First-principles data

compound, symmetry, case, experiment, method, result
bcc lithium, -, -, "shear modulus = 4 GPa (298 K, Hill average of elastic constants measured by nanoindentation), Young's modulus = 10.7 GPa (298 K, Hill average of elastic constants measured by nanoindentation), C11 = 13.5 GPa (bcc, 298 K), C12 = 11.4 GPa (single crystal, 298 K, adiabatic)", PBE, density of states within about 0.2 eV of the Fermi level 0.481 states/eV per atom; mean Fermi velocity 8.371 10⁵ m/s; shear modulus (Hill average) 4.34 GPa; Young's modulus (Hill average) 11.77 GPa; elastic constant C11 14.88 GPa; elastic constant C12 13.24 GPa
W2S3Se, Pmn21, "sheet, 3 layers", -, PBE+D3(BJ), cleavage energy 0.60 J/m2
tetragonal Pd2PtTl, "I4/mmm, #139", -, -, r2SCAN with the coupling to phonons, Sommerfeld coefficient γ in r2SCAN 4.32 mJ/(mol K²)
TaMoCAs, P3m1, -, -, SevenNet-l3i5 (machine-learned potential), volume 13.8 Å³/atom
monoclinic Th2SeS3, "P21/m, #11", -, -, rev-vdW-DF2, net magnetic moment 0.00 μB/atom
rhombohedral Al3RhO6, "R-3, #148", NM calculation, -, r2SCAN+rVV10, density 5.17 g/cm³; cohesive energy 6.13 eV/atom
A15 trivanadium silicide, -, -, "C11 = 233.6 GPa (single crystal, 77 K, ultrasonic), C12 = 120.9 GPa (A15, single crystal, 298 K), C44 = 81 GPa (A15)", PBEsol, density of states within about 0.2 eV of the Fermi level 1.526 states/eV per atom; elastic constant C11 247.2 GPa; elastic constant C12 189.7 GPa; elastic constant C44 54.07 GPa
hexagonal PbHfF6, "P-6, #174", -, -, r2SCAN+rVV10, volume 14.3 Å³/atom